DFT results

Crystal & Symmetry & System & Functional & Electronic heat capacity coefficient γ [mJ/(mol K²)] & experiment \\
\hline
Ni4Cu & I4/m & (110) surface, 7.8 Å film & PBEsol+DMFT & 115.80 & - \\
Sn2Pd & Fm-3m & - & PBEsol+DMFT & 2.784 & Sn2Pd (I41/acd): Sommerfeld coefficient = 5.13 mJ/(mol K²) (at low temperatures, from the heat capacity, on a single crystal) \\
Nb3MnFe2 & P4/mmm & - & PBEsol+DMFT & 41.610 & - \\
CoAsTe & Pmn2_1 & - & PBEsol+DMFT & 1.869 & - \\